DFT results

compound & symmetry & case & measured & method & result \\
\hline
LiPb$_{2}$CuO$_{4}$ & I4mm & - & - & DFT (r2SCAN) & formation energy from the elements -1.12 eV atom⁻¹ \\
ordered Cs$_{0.5}$Rb$_{0.5}$Te & P$\bar{6}$m2 & - & - & hybrid DFT (HSE06) & calculated E$_{gap}$ 1.13 eV \\
BaB$_{2}$OF$_{6}$ & C2/c & - & - & DFT (PBE) & mass per unit volume 3.49 g/cm^3; formation energy with respect to competing phases 5 meV per atom; cohesive energy 5.61 eV atom⁻¹ \\
Sr$_{2}$PaN$_{2}$ & P$\bar{3}$m1 & - & - & DFT (PBEsol) & ω$_{log}$ 20.8 meV; London penetration depth λ$_{L}$ in the clean limit 90 nm; ξ$_{clean}$ 908 nm; λ × mean-squared phonon energy 325 meV² \\
SbAsO$_{4}$ & P2$_{1}$/m & sheet, 2 layers & - & rev-vdW-DF2 & cleaving energy 0.48 J/m2 \\
ordered Ga$_{0.5}$Al$_{0.5}$N & P3m1 & temperature: 300 & - & Boltzmann equation in PET-MAD (on a structure that the potential relaxed and DFT didn't) & phonon mean free path at 50% cumulative lattice thermal conductivity at room temperature (BTE, machine-learning potential) 202.8 nm \\
Rb$_{2}$ZrO$_{3}$ (rubidium metazirconate) & C2/m & - & - & r²SCAN+rVV10 & magnetic moment per atom 0.00 μ_B/atom \\
SrCaNCl & R3m & +2.4% biaxial strain in the (0001) plane & - & HSE06@PBE & calculated direct band gap 3.318 eV \\
TaNi2 & I4/mmm & - & - & DFT (r2SCAN) & mass per unit volume 12.80 g/cm^3; formation energy with respect to competing phases 4 meV per atom; cohesive energy 6.07 eV atom⁻¹; density of states at the Fermi level 0.39 per eV per atom \\
Sr$_{2}$FeAlO$_{5}$ & P1 & - & - & r²SCAN+U & magnetic moment per atom 0.00 μ_B/atom \\
TiO(SeO3) & P-1 & - & - & DFT (r2SCAN) & calculated E$_{gap}$ 2.64 eV \\
ordered Zr$_{0.25}$Ti$_{0.5}$Hf$_{0.25}$N & P4mm & - & - & DFT (PBEsol) & formation energy from the elements -1.87 eV atom⁻¹ \\
La$_{2}$CuAuSe$_{4}$ & P2/c & - & - & r²SCAN+rVV10 & volume per atom 24.2 Å^3/atom \\
ferroelectric orthorhombic zirconium oxide & - & - & ZrO2 (phase not stated): bulk modulus = 212 GPa & DFT (r2SCAN) & bulk modulus K 205 GPa \\
Y$_{2}$Te$_{3}$ (diyttrium tritelluride) & Fddd & - & - & r²SCAN+rVV10 & volume per atom 34.6 Å^3/atom \\
V$_{2}$FePt$_{3}$ & P4/nmm & - & - & DFT (r2SCAN) & volume per atom 14.2 Å^3/atom \\
corundum-type dititanium trioxide & - & double counting: following, kelvin: 600 & Ti2O3 (R-3c): band gap = 0.1 eV & PBEsol+DMFT at 600 K, paramagnetic & PM-state E$_{gap}$ (DMFT) 0.0 eV; correlation-induced mass enhancement calculated with DMFT 1.4; Sommerfeld coefficient γ per formula unit from DMFT 7.1 mJ/(mol K²); largest dynamically screened local magnetic moment along a single axis in the paramagnetic phase (DMFT) 0.2 μB; max. local √⟨m_z²⟩ (DMFT) 1.33 μB \\
KHgF3 & Pnma & - & KHgF3 (Cmmm): volume = 17.15 Å³/atom (diffraction) & DFT (r2SCAN) & volume per atom 17.2 Å^3/atom \\
Mo$_{2}$IrB$_{2}$ & P4/mbm & - & - & DFT (PBEsol) & mass per unit volume 12.16 g/cm^3; density of states at the Fermi level 0.42 per eV per atom \\
Na2SO4 & C2 & - & Na2SO4 (thenardite, Fddd): refractive index = 1.48 (at 589 nm, mean index), size of the birefringence = 0.013 & r²SCAN, of the electrons alone, at long wavelengths & index of refraction (n) 1.452; birefringence Δn 0.014 \\
Hg$_{3}$Sb$_{2}$S$_{6}$ & C2/m & - & - & r²SCAN+rVV10 & formation energy from the elements -0.21 eV atom⁻¹ \\
NbSe$_{3}$ (niobium triselenide) & Immm & - & - & r²SCAN+rVV10 & solar absorption efficiency of a flat surface 58 %; plasmonic quality factor −ε$_{1}$/ε$_{2}$ at 633 nm 0.00; reflectance R at λ = 633 nm 38 % \\
SrGa & Cmcm & - & - & DFT (PBEsol) & ω$_{log}$ 9.0 meV; London penetration depth λ$_{L}$ in the clean limit 84 nm; ξ$_{clean}$ 284 nm; superconducting gap anisotropy on the Fermi surface 85 %; λ × mean-squared phonon energy 68 meV² \\
LiZnBO3 & C2/c & - & - & DFT (r2SCAN) & m*$_{DOS}$,e 0.52 m₀; effective electron mass m$_{n}$* in the direction of lowest mass 0.46 m₀; maximum directional electron effective mass 0.57 m₀; vertical energy gap from the conduction band edge to the next band up 1.77 eV; DOS effective mass m$_{d}$* for holes 4.24 m₀; lowest hole effective mass in any crystal direction 2.57 m₀ \\
CaLaRu4Be4 & P4/mmm & - & - & r²SCAN+rVV10 & mass per unit volume 6.50 g/cm^3; cohesive energy 4.91 eV atom⁻¹; density of states at the Fermi level 0.62 per eV per atom \\
LiBaSb & P63/mmc & - & - & DFT (PBE) & mass per unit volume 4.58 g/cm^3; formation energy with respect to competing phases -89 meV per atom; cohesive energy 3.03 eV atom⁻¹ \\
CsPbBr3 & P4/mbm & - & CsPbBr3 (orthorhombic, Pnma): density = 4.86 g/cm³ & r²SCAN+rVV10 & mass per unit volume 4.87 g/cm^3; formation energy with respect to competing phases 19 meV per atom; cohesive energy 3.14 eV atom⁻¹ \\
Lu2RuZn & P4/mmm & - & - & DFT (r2SCAN) & ξ$_{0}$ (clean limit, r2SCAN) 2770 nm; intrinsic London penetration depth calculated with r²SCAN 44 nm; λ × mean-squared phonon energy 69 meV²; α²F-weighted log-average phonon energy from r2SCAN 11.2 meV \\
Pb$_{2}$ZnF$_{6}$ & P2$_{1}$/c & - & - & DFT (r2SCAN) & mass per unit volume 7.86 g/cm^3; formation energy with respect to competing phases -10 meV per atom; cohesive energy 3.95 eV atom⁻¹ \\
Tl5Ni2Cl9 & C2/m & - & - & r²SCAN+U & mass per unit volume 5.57 g/cm^3 \\
Ca4Rh6TlP6 & Im-3m & - & - & DFT (r2SCAN) & magnetic moment per atom 0.00 μ_B/atom \\
Tl$_{2}$RhF$_{5}$ & P4/mmm & - & - & DFT (r2SCAN) & volume per atom 19.0 Å^3/atom \\